First-principles data

We ran r²SCAN+rVV10 on V (110) deposited on baddeleyite-type ZrO₂ (1̄11) (remark: this method failed a lab check: a work of adhesion's change between two substrates) and found that its interface separation energy is 2.62 J m⁻², its metal–substrate work of adhesion Wa (not exceeding 2σ_metal) is 2.62 J m⁻² and its contact angle (CA) is 95.9 °.
When MgSc₂Zn₃ (No. 164) is calculated with DFT (r2SCAN), the electric field gradient Vzz at Mg is 0.24 ×10²¹ V/m², the electric field gradient asymmetry η at the magnesium nucleus is 0.00, the absolute value of eQV_zz/h at the magnesium nucleus is 1.15 MHz and the Mg NQR frequency ν_NQR (highest line) is 0.345 MHz.
When Ni5CuAl2 (I4/mmm) is calculated with DFT (r2SCAN), the Ni 3d projected DOS at the Fermi level (states/eV per Ni atom) is 0.60, the Cu 3d projected DOS at the Fermi level (states/eV per Cu atom) is 0.10 and the Al 3p projected DOS at the Fermi level (states/eV per Al atom) is 0.14.
When Co₂Ge₂La (No. 139) is calculated with optB88-vdW (remark: without LO-TO splitting), the highest Γ-point phonon frequency is 275 cm⁻¹.
When As vacancy in LaYZn2As2O2 (P4mm) (site 1a at 0 0 0.46, in the growth that favours it most) is calculated with r²SCAN with HSE06 band edges, the charge-state +1 formation energy (EF at the VB maximum) is 0.55 eV, the charge-state 0 formation energy (EF at the VB maximum) is 1.66 eV, the charge-state -1 formation energy (EF at the VB maximum) is 2.83 eV, the charge-state -2 formation energy (EF at the VB maximum) is 4.03 eV and the charge-state -3 formation energy (EF at the VB maximum) is 5.38 eV.
We ran DFT (r2SCAN) on V5RuGa2 (P-4m2) and found that its absolute value of eQV_zz/h at the gallium nucleus is 6.52 MHz and its Ga NQR frequency ν_NQR (highest line) is 3.28 MHz.
We ran DFT (r2SCAN) on CHf₄O₁₀ (No. 4) and found that its V/N is 12 Å^3/atom.
When Ni (001) deposited on V-terminated V₃Si (111) is calculated with r²SCAN+rVV10 (remark: this method failed its lab check), the interface separation energy is 4.79 J m⁻², the metal–substrate work of adhesion Wa (not exceeding 2σ_metal) is 4.79 J m⁻² and the contact angle (CA) is 50 °.
In the lab, CaNb2O6 (Pbcn) shows a volume of 12.41 Å³/atom (diffraction). When CaNb₂O₆ (No. 12) is calculated with DFT (r2SCAN), the V/N is 14 Å^3/atom.
We ran r²SCAN+rVV10 on TlRuO3 (R-3) and found that its electric field gradient Vzz at Tl is -5.07 ×10²¹ V/m², its electric field gradient asymmetry η at the thallium nucleus is 0.00, its electric field gradient Vzz at Ru is 5.83 ×10²¹ V/m², its electric field gradient asymmetry η at the ruthenium nucleus is 0.00, its absolute value of eQV_zz/h at the ruthenium nucleus is 64.9 MHz and its Ru NQR frequency ν_NQR (highest line) is 19.5 MHz.
When Hg₂LiPS₄ (No. 31) is calculated with DFT (r2SCAN), the energy above the convex hull is 70 meV atom⁻¹, the crystal binding energy relative to isolated atoms is 2.68 eV/atom, the mass density is 5.09 g/cm^3 and the formation energy with SOC is -0.465 eV/atom.
We ran hybrid DFT (HSE06) on Ba₂O₆SnY (No. 225) and found that its size of the largest magnetic moment inside any oxygen atomic sphere is 0.18 Bohr magnetons.
We ran r²SCAN+rVV10 on RbEuI3 (Cmcm) and found that its local magnetic moment on Eu is 6.93 Bohr magnetons.
When C₈H₈O₃ (No. 2) is calculated with r²SCAN+rVV10, the 2p orbital population per C atom (occupied states) is 2.7, the occupied C 2p band center relative to the valence band maximum is -4.97 eV, the 1s orbital population per H atom (occupied states) is 0.6, the occupied H 1s band center relative to the valence band maximum is -5.93 eV, the 2p orbital population per O atom (occupied states) is 4.6 and the occupied O 2p band center relative to the valence band maximum is -5.00 eV.
When CuGa5S8 (P-42m) is calculated with DFT (r2SCAN), the hole effective mass in the ab plane is 1.3 m₀.
When 1T-PdTe₂ is calculated with mBEEF, the density of states within about 0.4 eV of the Fermi energy is 0.478 states/eV per atom.
We ran mTASK on Cd₃LiO₄Rb (No. 8) and found that its directionally averaged hole effective mass (harmonic mean) is 1.161 m₀.
When C14H16MnN2O6 (P21/c) is calculated with r²SCAN+rVV10, the Curie point is 0.23 K, the mean-field transition temperature TMF is 0.76 K, the asymptotic Curie temperature is 0.76 K and the magnon bandwidth is 0.20 meV.
We ran r²SCAN+rVV10 with dielectric-dependent hybrid r²SCAN band edges on I4̄2d ZnGeAs₂ (110) on I4̄2d CuAlSe₂ (110) (remark: not checked against measurements) and found that its barrier height for holes going from ZnGeAs₂ to CuAlSe₂ is 0.82 eV and its barrier height for electrons going from CuAlSe₂ to ZnGeAs₂ is -0.76 eV.
When Ac₂ClI₂N (No. 72) (at 600 kelvin) is calculated with r²SCAN+rVV10, the intragranular κ_lat along the a axis (grain size 100 nm) is 0.52 W/mK, the κL ∥ b (within one 100 nm grain) is 0.35 W/mK and the lattice contribution to the thermal conductivity along c within one grain of size 100 nm is 1.4 W/mK.
We ran r²SCAN+U on Mn₂O₇PV (No. 8) and found that its cV(298 K) is 0.640 J/g·K.
We ran DFT (r2SCAN) on InMg₂SiSr (No. 107) and found that its V/N is 25 Å^3/atom.
When KCe2AgSe4 (Cmcm) is calculated with r²SCAN+rVV10, the calculated energy gap is 0.7 eV.
When Ba₂In₆Sn₃ (No. 189) is calculated with DFT (r2SCAN), the σ_abs/V for a small spherical nanoparticle in water at λ = 400–700 nm is 12 μm²/μm³ and the σ_abs/V for a small spherical nanoparticle in water at λ = 700–1350 nm is 3.9 μm²/μm³.
When negative charge carriers (e⁻) in Cu₂S₂Se₂SiZn (No. 5) is calculated with HSE06 with spin–orbit coupling, the peak thermoelectric power factor per relaxation time at room temperature for a thermopower magnitude of 100 μV/K or more is 1.8 ×10¹⁰ W/(m K² s) and the peak thermoelectric power factor per relaxation time at 600 K for a thermopower magnitude of 100 μV/K or more is 5.8 ×10¹⁰ W/(m K² s).
We ran DFT (r2SCAN) on Ca₁₁Fe₂N₁₀ (No. 8) and found that its rigidity modulus is 30.5 GPa, its elastic modulus is 77.9 GPa, its transverse contraction ratio is 0.28, its mass density is 2.87 g/cm^3, its bulk modulus is 57.2 GPa and its elastic anisotropy (universal index) is 0.85.
We ran DFT (r2SCAN) on FLiMgO₄S (No. 2) and found that its electric field gradient Vzz at Li is -0.115 ×10²¹ V/m², its electric field gradient asymmetry η at the lithium nucleus is 0.98, its absolute value of eQV_zz/h at the lithium nucleus is 0.112 MHz, its Li NQR frequency ν_NQR (highest line) is 0.064 MHz, its electric field gradient Vzz at S is -0.59 ×10²¹ V/m² and its electric field gradient asymmetry η at the sulfur nucleus is 0.76.
When Sr2Bi2O5 (Pnma) is calculated with hybrid DFT (HSE06), the ΔHf is -2.0 eV/atom.
We ran r²SCAN+rVV10 on ZnMnGa4Se8 (P-4) and found that its energy above the convex hull is 1 meV atom⁻¹, its crystal binding energy relative to isolated atoms is 3.54 eV/atom and its mass density is 5.06 g/cm^3.
When Cs₂F₄KRb (No. 10) is calculated with DFT (r2SCAN), the electron effective mass along the b axis is 0.44 m₀, the electron effective mass along a is 0.45 m₀ and the electron effective mass perpendicular to the ab plane is 0.50 m₀.
We ran DFT (r2SCAN) on Cs₂O₈P₂Ti (No. 62) and found that its average Bader volume per Cs atom is 37.5 Å3, its average Bader volume per Ti atom is 8.1 Å3, its average Bader volume per P atom is 2.9 Å3 and its average Bader volume per O atom is 17.8 Å3.
When CdCoRhTa (No. 119) is calculated with DFT-PBEsol, the unit cell dimension a is 4.130 Å, the c-axis lattice parameter is 6.882 Å, the mass density is 12.88 g/cm^3, the nearest-neighbor distance averaged over all atoms is 2.688 Å and the average distance between Rh and its 12 nearest neighbours is 2.766 Å.